Simulation summary

According to r2SCAN, SrNi4Zn8 (I4/mmm) has a 3d orbital population per Ni atom (occupied states) of 9.1, an occupied Ni 3d band center relative to the Fermi level of -1.76 eV, a 3d orbital population per Zn atom (occupied states) of 10 and an occupied Zn 3d band center relative to the Fermi level of -7.53 eV. At the HSE06 level, Na4Ag3Br8 (C2/m) shows a calculated E_gap of 0.00 eV. According to HSE06, Li2AgBiCl6 (R3) has a calculated smallest direct gap of 4.590 eV. At the r2SCAN level, Sc3CBi (Cmmm) shows a net magnetic moment μ of 0.05 Bohr magnetons per atom. According to r2SCAN, VCuAu2 (P4/mmm) has a net magnetic moment μ of 0.00 Bohr magnetons per atom. At the DD-RSH-CAM level, GaAl3N4 (P-43m) shows a calculated smallest direct gap of 5.408 eV. In experiments on Al0.75Ga0.25N (alloy, wurtzite, P63mc), the band gap is 5.25 eV (film, 300 K, deep-UV photoluminescence). According to r2SCAN, ScZr2NiCu2In3 (Amm2) has an absolute value of the nuclear quadrupole coupling constant of zirconium of 12.5 MHz, a highest-frequency Zr NQR line of 3.71 MHz, a main component Vzz of the EFG tensor at Ni of 1.84 ×10²¹ V/m², a ηQ(Ni) of 0.02, an absolute value of the nuclear quadrupole coupling constant of nickel of 7.19 MHz and a highest-frequency Ni NQR line of 3.60 MHz. According to r2SCAN, a neutral Te vacancy (site 2 of 2) in La6Sb2AsTe3 (P-1) (36-atom cell, from the pure elements) has an energy of formation of 4.52 eV. According to r2SCAN, La2Cu2SnSi (P-6m2) has a main component Vzz of the EFG tensor at Si of -1.67 ×10²¹ V/m² and a ηQ(Si) of 0.00. At the r2SCAN level, Ba2TiNb4O9 (P4/mmm) shows a Fermi velocity (RMS average) of 3.75 10⁵ m/s, a plasma frequency along the a axis of 2.75 eV, a Drude plasma frequency for E ∥ b of 2.75 eV and a plasma frequency for light polarized along c of 1.28 eV. According to r2SCAN+rVV10, melt-quenched amorphous In2O3-ZnO-HfO2 (molar ratio 23.5:42:34.6) (remark: a learned potential made the glass; this method failed its lab check; its conductivities tend to be low) has a thermal conductivity (Allen-Feldman, 600 K) of 0.912 W/m-K. At the r2SCAN+rVV10 level, Hg6As2BrCl2 (P-1) shows a shortest As–As distance of 2.47 Å, a minimum Hg–Cl interatomic distance of 2.49 Å, a minimum Hg–As interatomic distance of 2.52 Å and a minimum Hg–Br interatomic distance of 2.99 Å. At the r2SCAN level, La3Ir8In (R3m) shows a R at λ = 450 nm of 58 %, a R at λ = 550 nm of 61 %, a R at λ = 633 nm of 68 % and a R at λ = 650 nm of 68 %. At the r2SCAN+rVV10 level, monolayer WSi2N4 on Sb(0001) shows an unrelaxed work of separation W_sep of 0.242 J/m^2, an out-of-plane spacing between the 2D layer and the electrode of 3.561 Å, a contact work function of 4.299 eV and a change in vacuum level upon adsorption of the 2D material of -0.211 eV. According to r2SCAN+U, MgCrF6 (R-3) has a net magnetic moment μ of 0.25 Bohr magnetons per atom. According to LDA, Ba2CaFeO6 (Fm-3m) has a density of states within about 0.2 eV of the Fermi energy of 0.451 states/eV per atom, a spin polarization near the Fermi level of -78.73 % and a maximum spin magnetic moment on a single atom of 2.203 Bohr magnetons. According to r2SCAN, Mg5TiAu6 (Immm) has a V/N of 17.5 Å^3/atom. According to r2SCAN, LaPd7Bi2 (I4/mmm) has a g(EF) of 0.34 per eV per atom. At the MACE-MPA-0 (machine-learned potential) level, CaCoAlSi2 (I-4m2) shows a V/N of 16.3 Å^3/atom. According to r2SCAN, Ba2Mg2GeSi (P4mm) has a main component Vzz of the EFG tensor at Mg of -0.10 ×10²¹ V/m², a ηQ(Mg) of 0.78, an absolute value of the nuclear quadrupole coupling constant of magnesium of 0.474 MHz, a highest-frequency Mg NQR line of 0.130 MHz, a main component Vzz of the EFG tensor at Ge of 2.67 ×10²¹ V/m² and a ηQ(Ge) of 0.00. At the r2SCAN+rVV10 level, HgBeTe2 (I-42d) shows a one-dimensional rms displacement of Hg atoms at 298 K of 0.149 Å, a one-dimensional rms displacement of Be atoms at 298 K of 0.116 Å and a one-dimensional rms displacement of Te atoms at 298 K of 0.106 Å. According to r2SCAN, HfMoCu (P4/nmm) has a compression modulus of 176 GPa. At the PBEsol level, Sr2AgMg (Amm2) shows a V/N of 33.9 Å^3/atom. According to HSE06, a substitutional B impurity at the In site (B_In) in ZnInGaO4 (R3m) (remark: further charges may be stable) has a (+2/0) level relative to the valence band maximum of 0.89 eV and a (+2/0) level's depth below the conduction band minimum of 2.14 eV.